| compound | symmetry | system | theory | remark | result | lab value |
|---|---|---|---|---|---|---|
| scandium indium sulfide Sc3InS6 | R3 | point defect V_Sc, 3a position with (x, y, z) = (0, 0, 0) | hybrid DFT (HSE06) | - | (+1/+3) transition level above the valence band 0.68 eV; (+1/+3) transition level below the conduction band 1.72 eV | - |
| Ca3(AsO4)2 | R-3m | electrons | HSE06 with spin–orbit coupling | - | thermopower at 900 K for a doping level of 1e+18 cm⁻³ -528 uV/K; thermopower at 900 K for a doping level of 1e+19 cm⁻³ -332 uV/K; thermopower at 900 K for a doping level of 1e+20 cm⁻³ -151 uV/K | - |
| iron hafnium chloride FeHfCl6 | C2/c | - | r2SCAN+U+rVV10 | - | net magnetic moment μ 0.00 Bohr magnetons per atom | - |
| zirconium silicide Zr2Si | I4/mcm | absolute temperature 300 K | DFT (r2SCAN) | metallic, and in good metals electrons carry most of the heat; the lattice part leaves out scattering by electrons, so may be too high | Wiedemann–Franz estimate of κ_e at T = 300 K 36 W m-1 K-1; phonon thermal conductivity along the a axis 32 W m-1 K-1; κ_lat (b axis) 32 W m-1 K-1; LTC along the c-axis 35 W m-1 K-1 | - |
| intermetallic SrPt2Au3 | P6/mmm | - | DFT (r2SCAN) | - | mean net atomic charge of Sr from Bader analysis 1.49 e; mean net atomic charge of Pt from Bader analysis -0.42 e; mean net atomic charge of Au from Bader analysis -0.22 e | - |
| CaAu9Bi2 | R-3m | - | DFT (r2SCAN) | - | bare plasma frequency ω_pl 3.99 eV; RMS Fermi velocity 5.98 ×10⁵ m/s; interconnect figure of merit ρλ 19.5 ×10⁻¹⁶ Ω m²; ω_p,min 3.95 eV; maximum plasma energy ħω_p 4.07 eV; resistivity–mean free path product along the best axis 19.1 ×10⁻¹⁶ Ω m² | - |
| intermetallic Ti2Pt9Ga | P4/mmm | - | DFT (r2SCAN) | - | bare plasma frequency ω_pl 2.83 eV; RMS Fermi velocity 3.58 ×10⁵ m/s; interconnect figure of merit ρλ 24.2 ×10⁻¹⁶ Ω m²; ω_p,min 2.72 eV; maximum plasma energy ħω_p 2.88 eV; resistivity–mean free path product along the best axis 23.3 ×10⁻¹⁶ Ω m² | - |
| strontium rhodium palladium arsenide Sr2Rh3PdAs4 | P-4m2 | - | DFT (r2SCAN) | - | bare plasma frequency ω_pl 4.08 eV; RMS Fermi velocity 4.53 ×10⁵ m/s; interconnect figure of merit ρλ 14.5 ×10⁻¹⁶ Ω m²; ω_p,min 2.70 eV; maximum plasma energy ħω_p 4.62 eV; resistivity–mean free path product along the best axis 11.2 ×10⁻¹⁶ Ω m² | - |
| BaMgPH | P3m1 | - | DFT (PBEsol) | - | bulk elastic modulus 43 GPa | - |
| strontium lanthanum fluoride SrLa2F8 | Cm | - | DFT (r2SCAN) | - | theoretical band gap E_g 7.37 eV | - |
| intermetallic TiFeCoIn | F-43m | - | DFT (r2SCAN) | - | bulk elastic modulus 133 GPa | - |
| C12H12BBrCdN8 | P4/n | - | r2SCAN+rVV10 | - | electron density-of-states effective mass 2.5 m_0; effective DOS N_c (T = 300 K) 9.7e+19 cm^-3; energy separation between the two lowest conduction bands 0.03 eV; effective mass (holes) 7.1 m_0; effective hole mass for density of states calculations 11 m_0; valence band effective density of states N_v at 300 K 9.5e+20 cm^-3 | - |
| Rh2Pd3Pt3 | C222 | - | hybrid DFT (HSE06) | - | atomic volume 14.6 Å^3/atom | - |
| amorphous Al0.56Si0.44OxNy (N/(N+O) = 0.29) | - | - | r2SCAN+rVV10 | a learned potential made the glass; this method failed its lab check; its conductivities tend to be low | κ_AF at 600 K 1.57 W m-1 K-1 | - |
| BaZnSiO4 | P63 | - | r2SCAN with spin–orbit coupling | - | valence-band spin splitting Δ_v 15 meV; spin splitting of the conduction band 0.00 meV | - |
| TlAcOBr2 | P4/nmm | - | r2SCAN+rVV10 shifted to the HSE06 gap | - | refractive index for 589 nm light polarised normal to the c axis 2.14; refractive index for 589 nm light polarised parallel to the c-axis 2.00 | - |
| intermetallic YNi4Zn | F-43m | - | DFT (r2SCAN) | - | unscreened Drude plasma frequency ħω_p 3.78 eV; lowest plasmon energy 10.06 eV; Q_LSP (−ε′/ε″) at 633 nm 0.67; solar absorptance of an opaque sample 37 %; VLT (10 nm film) 29 %; ⟨ε_2^inter⟩ (800–2500 nm) 54 | - |
| intermetallic Mn3Pd2Au | P4/mmm | - | DFT (r2SCAN) | - | net magnetic moment μ 0.00 Bohr magnetons per atom | - |
| intermetallic MnAu8Al2 | P-1 | - | DFT (r2SCAN) | - | density of states at the Fermi energy including spin-orbit interaction 0.26 per eV per atom | - |
| intermetallic Pd8ZnIn2 (110) | C2/m | 3.9 Å thin film | DFT (PBEsol) | - | theoretical band gap E_g 0.00 eV | - |
| cubic C(100) on orthorhombic Ba2ZnSb2(010) | - | - | r2SCAN+rVV10 | - | work per unit area to separate the interface into two free surfaces 1.04 J/m2; minimum distance across the interface d_min 2.26 angstrom; interfacial dipole 2.59 eV | - |
| hafnium zirconium oxide HfZrO4 | P21/c | - | DFT (r2SCAN) | without LO-TO splitting | highest Γ-point phonon frequency 790 cm⁻¹ | - |
| tetragonal KN3 | - | crystal structure from r2SCAN with D4 dispersion | DFT (r2SCAN) | - | ε_inf 2.50 | electronic permittivity = 2.3 |
| Ba2IrO4 | I4/mmm | - | DFT (r2SCAN) | - | iridium site moment 0.40 Bohr magnetons | ordered moment = 0.34 μB (for Ir, muon spin rotation) |